crystal; symmetry; system; theory; remark; average volume per atom [A^3/atom]; expt.
tetragonal Ti3Fe2Zn intermetallic; P4/mmm; at p = 5 GPa; HSEsol; -; 12.8; -
orthorhombic sodium tantalum nitride (NaTa3N5); Cmcm; -; r²SCAN; -; 11.8; volume 11.69 Å³/atom (diffraction)
orthorhombic KVO2(IO3)2·H2O; P2_12_12_1; -; r²SCAN; -; 14.1; volume 14.29 Å³/atom (293 K, diffraction)
tetragonal potassium silver neptunium oxide (K2AgNpO6); I4/mmm; -; r²SCAN; -; 15.1; -
monoclinic Ru(NH3)4(HSO3)2; P2_1/c; -; r2SCAN+rVV10; -; 8.2; volume 8.57 Å³/atom (diffraction)
tetragonal Nb5W4Co intermetallic; P4/mmm; -; r2SCAN+rVV10; "not the ground state; doubtful"; 16.2; -
tetragonal tantalum nitride (Ta4N5); I4/m; under biaxial strain of -3% in the (100) plane; PBEsol; -; 10.6; -
TiCoCu; Cmcm; -; r²SCAN; -; 12.6; -
trigonal C9Si7; P3m1; -; PBEsol; -; 10.0; -
monoclinic magnesium vanadium oxide (MgV2O6); C2/m; -; r²SCAN; doubtful: this method may have relaxed the cell to another structure than the given one; 12.9; volume 11.28 Å³/atom (diffraction)
tetragonal titanium iron boride (Ti2FeB2); P4/mbm; -; r²SCAN; -; 10.2; -
rhombohedral NiTi2(PO4)3; R-3c; -; r2SCAN+U; -; 12.1; -
monoclinic strontium zirconium tin oxide (Sr2ZrSnO6); P2_1/c; -; r²SCAN; -; 13.6; -
hexagonal Hf3Pt2NiAl3 intermetallic; P-62m; uniaxial [0001] strain of +2.4%; LDA; -; 16.1; -
monoclinic AgCu2S2O10; C2/m; at p = 7.5 GPa; PBEsol; doubtful: a label or description may not fit the structure that was computed; 10.7; -
monoclinic rubidium silver copper telluride (RbAg2CuTe2); C2/m; -; r2SCAN+rVV10; -; 26.9; -
monoclinic AgMoO2(PO4); P2_1/c; -; r²SCAN; -; 12.7; volume 12.73 Å³/atom (diffraction)
orthorhombic barium oxide (BaO2); Cmcm; -; HSE06; doubtful: it relaxed to a cell whose proportions differ from the given one's by over 8%; 20.8; BaO2 (I4/mmm): volume 16.52 Å³/atom (diffraction)
trigonal cesium yttrium cadmium iodide (CsYCdI6); P312; -; r2SCAN+SOC; -; 50.9; -
trigonal TlCdAsCl6; P312; -; MACE-MPA-0 (machine-learned potential); -; 32.1; -
triclinic Yb2Co(SO4)2(TeO3)2; P-1; -; r2SCAN+U; -; 14.2; -
Bi5Al3Br12; R-3c; -; r2SCAN+rVV10; -; 33.5; -
tetragonal copper gold oxide (Cu2Au2O3); I4_1/amd; -; r²SCAN; -; 13.3; -
Cs2YbCl4; I4/mmm; +1.5% biaxial strain in the (001) plane; r2SCAN50; -; 37.2; -